[r2SCAN+rVV10 with HSE06 band edges] hexagonal Ca5P3O12F(10-11)/titanium dioxide (101) (P4_2/mnm): valence-band offset (Ca5P3O12F minus TiO2) = -1.16 eV, conduction-band offset (Ca5P3O12F minus TiO2) = 3.01 eV
[r2SCAN+rVV10] tetragonal indium(101)/rhombohedral molybdenum disulfide (0001) stack (remark: this method failed a lab check: work of separation): work of separation = 0.534 J/m2
[r2SCAN+rVV10] La2N (space group P-3m1): D_calc = 6.23 g/cm^3
[r2SCAN+U] Ba4NiSbO8 (space group Cmmm): formation energy relative to the convex hull = 0.0 meV atom⁻¹, D_calc = 6.52 g/cm^3, formation energy with SOC = -2.444 eV per atom
[DFT (r2SCAN)] tetragonal TlSe: V/N = 29.4 Å³/atom; vs measured: volume = 28.02 Å³/atom (diffraction)
[r2SCAN+rVV10] tetragonal Zr3Te(110)/rhombohedral NaInSe2(10-14) stack: shortest interatomic distance across the interface = 2.58 angstrom, interface dipole barrier = 0.00 eV
[r2SCAN+rVV10] SiSe2 (space group P2_1/c): shortest Si–Se bond length = 2.28 angstrom
[r2SCAN+rVV10] LiInGaCl5 (space group C2/c): shortest Ga–Cl bond length = 2.18 angstrom, shortest Li–Cl bond length = 2.32 angstrom, shortest In–Cl bond length = 2.79 angstrom
[r2SCAN+U] Ni(SO4)2 (space group R3): calculated band-gap energy = 0.29 eV
[DFT (r2SCAN)] Tb5NiPb3 (space group P6_3/mcm): shortest Tb–Ni bond length = 2.75 angstrom, shortest Tb–Pb bond length = 3.18 angstrom
[DFT (r2SCAN)] LaCo2 (space group P6/mmm), (11-20) surface, 5.8 Å film: net magnetization = 0.93 μB per atom
[DFT (r2SCAN)] Y2VO4(AsO4) (space group I-4m2), T = 600 K: lattice thermal conductivity along the a axis within a single 100 nm grain = 3.4 W m⁻¹ K⁻¹, lattice thermal conductivity along the b axis within a single 100 nm grain = 3.4 W m⁻¹ K⁻¹, lattice thermal conductivity along the c axis within a single 100 nm grain = 4.9 W m⁻¹ K⁻¹
[hybrid DFT (HSE06)] InSb2O4Br (space group P4/mmm): unit cell dimension a = 3.725 angstrom, c-axis lattice parameter = 9.036 angstrom, D_calc = 6.650 g/cm^3, mean nearest-neighbor separation = 2.317 angstrom
[DFT (r2SCAN)] Pt5NiAs (space group Pmmm), Zn substituting for As, 1 in 4 (remark: doubtful: the run may have ended in a false, metastable or unconverged electronic or spin state): substitutional energy = -0.06 eV
[MACE-MPA-0 (machine-learned potential)] LiIrBiAsO6 (space group R3): bulk modulus K = 78 GPa
[an independent-particle absorption spectrum (r2SCAN, shifted to HSE06's gap)] Li12B2P3O4(PO4)3 (space group P21): calculated energy of the absorption threshold above the fundamental gap = 0.66 eV, birefringence at 589 nm = 0.371, optical constant n at 589 nm = 1.96
[DFT (r2SCAN)] zinc-blende GaN (space group F-43m): powder SHG coefficient = 4.30 pm/V, largest second-harmonic generation d coefficient for all-parallel polarisations = 5.88 pm/V, RI = 2.346, Miller's rule coefficient Δ = 0.047 pm/V; vs measured: refractive index = 2.5 (zincblende, at 413 nm)
[hybrid DFT (HSE06)] BaCaZnP2 (space group Cmc2_1), substitutional La on the Ca site: trap level E_t − E_v (+/0) = 1.18 eV, trap depth E_c − E_t (+/0) = 0.02 eV
[DFT (r2SCAN)] HfCoPdZn (space group F-43m) (remark: metallic, and in good metals electrons carry most of the heat): K/μ = 2.72, longitudinal sound velocity v_L = 4.54 km s⁻¹, shear-wave speed c_s = 2.26 km s⁻¹, average sound speed v_avg = 2.53 km s⁻¹, Debye temperature = 306 K, minimum lattice thermal conductivity = 0.83 W m⁻¹ K⁻¹
[DFT (r2SCAN)] YbB2O4 (space group Pbcn): absorption cross section per particle volume (C_abs/V) for a small sphere immersed in water, 400 to 700 nm = 8.5 μm²/μm³, absorption cross section per particle volume (C_abs/V) for a small sphere immersed in water, 700 to 1350 nm = 4.0 μm²/μm³
[r2SCAN+U] NiFeVO4 (space group Imma): V/N = 10.5 Å³/atom
[r2SCAN + spin-orbit coupling] VMoPt6 (space group C2/m): magnetic anisotropy energy density = 0.59 MJ/m³, anisotropy energy E_ani = 0.44 meV per magnetic atom
[r2SCAN+U] ZnNiMnO4 (space group P4_122): highest magnetic moment on any atom = 2.62 μB, J_s = 0.16 T, min(E_non-FM) − E_FM = -17 meV per magnetic atom; vs measured: ZnNiMnO4 (spinel, Fd-3m): saturation moment per atom = 0.124 μB (4.2 K)
[DFT (r2SCAN)] ZnScInS3 (space group Cmcm): formation energy relative to the convex hull = 94 meV atom⁻¹, cohesive energy (E_coh) = 4.06 eV per atom, D_calc = 3.99 g/cm^3